Computed values

Within HSE06+D3, CeN in Fm-3m is found to have a calculated band gap of 0.00 eV. In experiments on CeN (Fm-3m), the band gap is 0 eV (a metal, no gap). K3Sr2TaO6 in C2/m was studied in DFT (r2SCAN), where its formation energy equals -2.63 eV/atom. Within DFT (r2SCAN), SrCu2Zn9 in I41/amd, No. 141 is found to have an interband ε2 (0.5 eV) of 114, an interband ε2 (0.75 eV) of 58, an interband ε2 (1 eV) of 41, an interband ε2 (1.25 eV) of 36, an interband ε2 (1.5 eV) of 37 and an interband ε2 (2 eV) of 28. Within DFT (r2SCAN), CaCu3Ni4O12(301) surface in Im-3, No. 204 is found to have a surface energy of 1.50 J/m2. NiPtSi in P4/nmm, No. 129 was studied in DFT (LDA), where its reflectance at 589 nm equals 51.89 %, its refractive index at 589 nm equals 3.071, its extinction coefficient at 589 nm equals 2.993, its refractive index at 193 nm equals 1.871 and its extinction coefficient at 193 nm equals 1.960. Na2MnCr2O6 in C2/m, No. 12 was studied in r2SCAN+U, where its site moments (Mn) equals 2.68 μB. Within DFT (r2SCAN), MnRh8Pt2 in C2/m, No. 12 is found to have a nearest neighbours (Rh–Rh) of 2.65 Å, a nearest neighbours (Mn–Rh) of 2.67 Å and a nearest neighbours (Rh–Pt) of 2.69 Å. Ba3ZrS5 in I4/mcm, No. 140 was studied in r2SCAN+rVV10, where its electron density of states mass equals 2.8 m_e, its effective density of conduction states at 300 K equals 1.2e+20 per cm³, its distance to the next conduction band equals 0.19 eV, its hole mass equals 0.82 m_e, its hole density of states mass equals 0.99 m_e and its effective density of valence states at 300 K equals 2.5e+19 per cm³. Within DFT (r2SCAN), Zn2GeSe4 in I-4, No. 82 is found to have a volume of 23.9 Å³/atom. C22H15I2O6P in P1 was studied in rVV10, where its shear modulus (Hill average) equals 4.49 GPa, its Young's modulus (Hill average) equals 11.98 GPa and its Poisson's ratio (Hill average) equals 0.333. Within DFT (r2SCAN), a (100) surface slab of Hf4Fe (approx. thickness 12 Å, Sc instead of the outermost Hf) is found to have a density of states within about 0.2 eV of the Fermi level of 1.097 states/eV per atom. C11H10N4O3S2 in P-1, No. 2 was studied in r2SCAN+rVV10, where its electrons per atom (filled shells, C 2p) equals 2.6, its band centre from the valence band top (filled shells, C 2p) equals -5.21 eV, its electrons per atom (filled shells, H 1s) equals 0.6, its band centre from the valence band top (filled shells, H 1s) equals -5.04 eV, its electrons per atom (filled shells, O 2p) equals 4.7 and its band centre from the valence band top (filled shells, O 2p) equals -4.20 eV. The 121Sb Mössbauer resonance in Rb2InSb2 in C2/m, No. 12 was studied in r2SCAN+rVV10, where its mean isomer shift against InSb equals -0.24 mm/s. antifluorite dirubidium oxide in Fm-3m, No. 225 was studied in r2SCAN+rVV10, where its formation energy equals -1.12 eV/atom. Measurements on it find a formation enthalpy of -339 kJ/mol, or -1.171 eV/atom (298 K, Kubaschewski thermochemical tables). Within r2SCAN+U, the (111) surface of Sr2CoNbO6 in Fm-3m (ending in half a plane of Co over SrO3) is found to have a surface energy of 1.79 J/m2. Within r2SCAN+SOC, electrons as charge carriers in PbFCl-type calcium hydride chloride is found to have a Seebeck coefficient at 600 K (doping 1e+18 per cm³) of -538 μV/K, a Seebeck coefficient at 600 K (doping 1e+19 per cm³) of -342 μV/K, a Seebeck coefficient at 600 K (doping 1e+20 per cm³) of -160 μV/K and a Seebeck coefficient at 600 K (doping 1e+21 per cm³) of -47 μV/K. Within DFT (r2SCAN), Hf7N8(11-2) surface in P-1, No. 2 is found to have a work function of 2.17 eV. Within DFT (r2SCAN), silver tetracyanoborate in P-43m, No. 215 is found to have a lattice constant a of 5.744 Å, a density of 1.952 g/cm³, a mean distance to the nearest neighbour of 1.303 Å and a mean distance from N to its nearest neighbour of 1.151 Å. Experimentally, AgBC4N4 (P-43m) has a = 5.732 Å (cubic) and a density of 1.964 g/cm³ (cubic, X-ray density). Within r2SCAN+rVV10 shifted to the HSE06 gap, PrTbH2Br4 in P-6m2, No. 187 (remark: 4f levels left out) is found to have an onset of direct absorption at 1 per μm of 4.49 eV, a calculated onset above band gap of 0.07 eV, an onset of direct absorption at 10 per μm of 4.88 eV, a direct absorption at 589 nm of 0.00 per μm and an efficiency of an ideal solar cell 0.5 μm thick by direct absorption of 0.0 %. The tungsten 4f7/2 core state in monoclinic wolframite-type copper(II) tungstate was studied in hybrid DFT (HSE06), where its binding energy from the valence band top equals 32.46 eV. Within r2SCAN+SOC, MoTe2O7 in P21/c, No. 14 is found to have a r2SCAN gap with the coupling of 3.14 eV. La2GeS in I41/amd, No. 141 was studied in DFT (r2SCAN), where its bulk modulus equals 66 GPa. Within r2SCAN with HSE06 band edges, a substitutional Sb impurity at the Sn site in BeZnSn2As4 in I-4, No. 82 (Wyck. 2d, x/a = 0, y/b = 0.5, z/c = 0.75) is found to have a zero phonon line (hole capture at charge 0) of 0.89 eV, a relaxation energy (hole capture at charge 0) of 0.15 eV, a mean phonon energy (hole capture at charge 0) of 25 meV, a lower bound on the Huang Rhys factor (hole capture at charge 0) of 5.9, a classical barrier to nonradiative capture (hole capture at charge 0) of 0.93 eV and an emission peak if radiative (hole capture at charge 0) of 0.74 eV. Within DFT (r2SCAN), CaZnCl4 in I41/a, No. 88 is found to have a distance to the next valence band of 0.00 eV. AgFeGeO4 in I-4, No. 82 was studied in r2SCAN+U, where its bulk modulus equals 60 GPa. La2CuO2(O2)2(101) surface in P-1, No. 2 was studied in r2SCAN+U+rVV10, where its surface energy equals 0.94 J/m2. zirconium monogermanide in Pnma, No. 62 was studied in DFT (r2SCAN), where its rms displacement along one axis at 298 K (Zr) equals 0.065 Å and its rms displacement along one axis at 298 K (Ge) equals 0.069 Å. FeAuBr5 in C2/c, No. 15 was studied in r2SCAN+U+rVV10, where its field gradient Vzz (Fe) equals 7.52 ×10²¹ V/m² and its field gradient's asymmetry (Fe) equals 0.66. Within DFT (r2SCAN), NbIn5Al in P2/m, No. 10 is found to have a density of 7.03 g/cm³, a cohesive energy of 3.23 eV/atom and a states at Fermi level of 0.37 per eV per atom. La2Rh5B4 in Fmmm, No. 69 was studied in DFT (r2SCAN), where its plasma energy equals 2.7 eV, its root mean square Fermi speed equals 0.34 ×10⁶ m/s, its states of both spins at Fermi level equals 0.35 per eV per atom, its electron phonon coupling lambda equals 0.35, its transport electron phonon coupling equals 0.34 and its phonon energy below which half of the transport coupling lies equals 16 meV. Within GFN1-xTB (tight binding), Ga3Al5As8 in Cm, No. 8 (+0.75% [001] uniaxial strain) is found to have an energy relative to the unstrained cell of 0.309 meV/atom and a uniaxial stress, positive in tension of 0.587 GPa. Within MACE-MPA-0 (machine-learned potential), V7Sn in I4/mmm is found to have a volume of 14.3 Å³/atom.